Calculated properties

akimotoite (MgSiO3) (R-3); DFT (PBEsol) (remark: doubtful); orientationally averaged effective hole mass (harmonic average): 2.193 m₀
zinc-blende GaSb (F-43m), +1.5% biaxial strain in the (110) plane; PET-OMAD-S (machine-learned potential); atomic volume: 29.1 Å3/atom
CsLi3Cd2Te4 (I-4m2, tetragonal); mBJ; theoretical TB-mBJ direct–fundamental bandgap difference ΔEg: 0.00 eV
YRhIr (Imma, orthorhombic); r2SCAN meta-GGA; compression modulus: 191 GPa
Mg(OH)2 (magnesium hydroxide) (Cmc21, orthorhombic); r²SCAN+rVV10; exfoliation energy: 53.9 meV/Å^2
merenskyite (palladium ditelluride), (0001)-plane biaxial strain: -2.4%; PET-MAD-S 1.6 (machine-learned potential); total energy per atom referenced to zero strain: 9.725 meV/atom; half-trace of the in-plane stress tensor (compression negative): -2.537 GPa
Ge:Ga (60 nm, [Ga] = 3×10²⁰ cm⁻³) on Ge:Sb ([Sb] = 1×10¹⁶ cm⁻³) after a 700 °C/0.5 s anneal; VASP (PBE); surface concentration of electrically active dopant: 27.2 10¹⁹ cm⁻³
4H-silicon carbide, starting from P63mc structure 1; GFN1-xTB (tight binding); theoretical minimum direct energy gap: 3.118 eV; vs measured: SiC (cubic, F-43m): smallest direct gap 6.0 eV (300 K)
L12 FePd3 (Pm-3m); DFT (PBE); atomic volume: 14.7 Å3/atom
HfO2 (hafnium oxide) (Pca21, orthorhombic); r2SCAN meta-GGA; theoretical minimum direct energy gap: 5.174 eV; vs measured: HfO2 (phase not stated): smallest direct gap 5.9 eV
LiSmS2 (R-3m, rhombohedral); PBEsol, harmonic; lowest non-acoustic phonon frequency at Γ using the PBEsol functional (negative values denote imaginary modes): 24 cm⁻¹; highest Γ-point phonon frequency without LO-TO splitting (PBEsol): 373 cm⁻¹; lowest phonon frequency at cell-doubling q-points (PBEsol, negative if imaginary): 17 cm⁻¹; most negative imaginary-mode wavenumber calculated with the PBEsol functional (0 if none): 0 cm⁻¹; maximum phonon frequency (PBEsol): 374 cm⁻¹; centroid of the PBEsol phonon density of states: 184 cm⁻¹
Au2WS4 (P-42m, tetragonal), two-dimensional structure, 3-layer slab; DFT (PBE); surface ionization potential (IP): 4.97 eV
CrTi2O5 (Cmcm, orthorhombic); DFT (PBE); ΔHf: -2.64 eV per atom
Ca3MgRh6B2 (R-3m, rhombohedral); r2SCAN meta-GGA; atomic volume: 16.0 Å3/atom
CaMg2Sb2 (P-3m1, trigonal); GLLB-SC; orientationally averaged effective hole mass (harmonic average): 0.265 m₀
Rb2NaNiF6 (Fm-3m); r²SCAN+U; crystallographic density Dx: 4.15 g cm⁻³
Mg2PN3 (Cc); a fit to the RPA's screening (on r²SCAN's bands); inverse screening length: 1.39 Å⁻¹
CrNbF6 (P-1, triclinic); r²SCAN+U; crystallographic density Dx: 3.72 g cm⁻³
PbSbO2I (I4mm, tetragonal); HSE06 hybrid DFT; theoretical smallest direct gap: 2.65 eV; vs measured: PbSbO2I (alloy, I4/mmm): band gap 2.48 eV (UV/Vis diffuse reflectance)
ScGa2N3 (P3m1); r2SCAN meta-GGA; polycrystalline shear modulus in the Voigt-Reuss-Hill approximation: 66.11 GPa; VRH Young's modulus: 175.7 GPa; C11: 299.8 GPa; C12: 115.7 GPa; C13: 93.68 GPa
SrIn2P2 (R-3m, rhombohedral); r2SCAN meta-GGA; atomic volume: 26.4 Å3/atom; vs measured: SrIn2P2 (P63/mmc): volume 25.86 Å³/atom (90 K, diffraction)
Re2Al3Ge (P4mm, tetragonal); DFT (PBE); atomic volume: 14.6 Å3/atom
lithium niobite (LiNbO2), under 8 GPa; HSE06@PBE; theoretical electronic band gap: 2.49 eV
Ca2Ni(CN2)N (Pmmm); r²SCAN+rVV10; atomic volume: 13.7 Å3/atom
CoCuIn2 (Fm-3m); PET-OMat-S (machine-learned potential); softest optical mode frequency at q = 0 (negative if unstable): 96.11 cm⁻¹
1T-titanium disulfide (P-3m1, trigonal); r²SCAN with spin-orbit coupling; r2SCAN+SOC band gap: 0.11 eV; vs measured: band gap 0.3 eV (CdI2 type, single crystal)
NiAs2O6 (P-31m, trigonal); r2SCAN meta-GGA; crystallographic density Dx: 5.79 g cm⁻³; energy above the convex hull of competing phases: -57 meV/atom; atomization energy per atom: 4.36 eV per atom
PtSnSe (Pca21); r2SCAN meta-GGA; me*: 0.18 m₀
RhBe3 (Pmmn, orthorhombic); DFT (PBEsol); ΔHf: -0.47 eV per atom
HfWVC2 (R3m); DFT (PBEsol); softest optical mode frequency at q = 0 (negative if unstable): 102.2 cm⁻¹; phonon-limited basal-plane resistivity at room temperature: 20.58 uOhm cm; phonon contribution to the c-axis resistivity at room temperature: 19.71 uOhm cm; λe-ph: 0.341; electron mean free path λ (300 K): 8.092 nm
ZrSSe (P3m1, trigonal), two-dimensional structure, 2-layer slab; PBE+D3(BJ); cleavage energy: 0.45 J/m^2
CaHBr (calcium hydride bromide) (P4/nmm, tetragonal); HSE06+D3; ΔHf: -1.54 eV per atom